DFT results

- TaPtSe4 [P-3m1, No. 164], ordered P-3m1 structure with 0% unlike-atom pairs: vdW-DF2 density of electronic states g(E) within roughly 0.4 eV on either side of the Fermi level 0.329 states/eV per atom
- Ni3ZnC [Pm-3m, No. 221], Ge_C, substituted fraction x = 1/8: vdW-DF3-opt2 density of electronic states g(E) within roughly 0.4 eV on either side of the Fermi level 0.505 states/eV per atom
- HfWO4 [I41md, No. 109], with the lattice vectors of IrWO4: optB88-vdW density of electronic states g(E) within roughly 0.4 eV on either side of the Fermi level 0.379 states/eV per atom
- LaTi2Zn9 [C2/m, No. 12], V_Zn^{0} (6-fold site), 36-atom simulation cell: PBEsol density of electronic states g(E) within roughly 0.4 eV on either side of the Fermi level 0.617 states/eV per atom, spin polarization near the Fermi level -10.18 %, net spin magnetic moment per cell 6.472 Bohr magnetons, maximum spin magnetic moment on a single atom 0.803 Bohr magnetons
- TaB2F8 [C2/m, No. 12]: r2SCAN density of electronic states g(E) within roughly 0.4 eV on either side of the Fermi level 0.423 states/eV per atom
- HfZrPd4 [Cmmm, No. 65]: TM density of electronic states g(E) within roughly 0.4 eV on either side of the Fermi level 0.560 states/eV per atom
- Ti2TaNbCo4Al4 [Cm, No. 8]: r2SCAN density of electronic states g(E) within roughly 0.4 eV on either side of the Fermi level 0.617 states/eV per atom
- Ca2Ag2Al3Ga3 [C2, No. 5]: PBEsol density of electronic states g(E) within roughly 0.4 eV on either side of the Fermi level 0.329 states/eV per atom, CaAgGa3–CaAgAl3 mixing energy (I4mm endmembers as reference) -36.31 meV per atom
- Mn4NO [I41md]: PBEsol+SOC (remark: not the ground state) density of electronic states g(E) within roughly 0.4 eV on either side of the Fermi level 0.962 states/eV per atom, maximum spin magnetic moment on a single atom 2.496 Bohr magnetons, maximum magnitude of the site-projected orbital moment 0.016 Bohr magnetons
- Ag3Cu2Al3 [P3m1, No. 156], V_Al^{0} (next to 6 Ag and 6 Al), 32-atom simulation cell: HSE06 density of electronic states g(E) within roughly 0.4 eV on either side of the Fermi level 0.247 states/eV per atom
- ZrN (zirconium mononitride) [I4/mmm, No. 139], B_i^{0}, +1.6% biaxial strain in the (001) plane, 32-atom supercell: PBEsol density of electronic states g(E) within roughly 0.4 eV on either side of the Fermi level 0.295 states/eV per atom
- Pb2GeSi [I212121, No. 24]: PBEsol density of electronic states g(E) within roughly 0.4 eV on either side of the Fermi level 0.228 states/eV per atom
- Zr3Ti4As4 [Immm, No. 71], Ti_As^{0} (9-fold site), 33-atom simulation cell: HSE06 density of electronic states g(E) within roughly 0.4 eV on either side of the Fermi level 0.490 states/eV per atom
- LiIrBi2O6 [R3, No. 146]: PBEsol density of electronic states g(E) within roughly 0.4 eV on either side of the Fermi level 0.467 states/eV per atom
- CrAu4 [C2/m], +3% biaxial strain in the (001) plane: HSE06 density of electronic states g(E) within roughly 0.4 eV on either side of the Fermi level 0.277 states/eV per atom, maximum spin magnetic moment on a single atom 4.110 Bohr magnetons, strain energy per atom 13.60 meV per atom, mean in-plane stress σ∥ (positive = tensile) 4.147 GPa; vs expt.: unstrained CrAu4 (Au4X structure, I4/m): ordered moment = 3.2 μB (for Cr, literature magnetic measurement)
- Sc3Ru2Ni [P4/mmm], Zn substituting for Ni, 1 in 4: r2SCAN density of electronic states g(E) within roughly 0.4 eV on either side of the Fermi level 0.472 states/eV per atom